formula  symmetry  system  functional  average volume per atom [Å³ per atom]  experiment
Nb3Ru5B2  P4/mbm  -  r2SCAN meta-GGA  13.3  -
CsSrBr3  Cmcm, orthorhombic  -  optB86b-vdW  38.0  -
Cr2F5  C2/c, monoclinic  -  r2SCAN meta-GGA  12.8  volume 12.85 Å³/atom (diffraction)
InAg2Sb  P-6m2, hexagonal  -  DFT (PBE)  23.8  -
zinc-blende BeSe  F-43m  +1.5% uniaxial strain along [111]  r2SCAN meta-GGA  17.4  -
AgIn  P-3m1, trigonal  -  DFT (PBEsol)  20.5  -
RuNiSi4  C2/m, monoclinic  -  MACE-MPA-0 (machine-learned potential)  14.1  -
YZnSb  P63/mmc, hexagonal  -  r2SCAN meta-GGA  22.9  -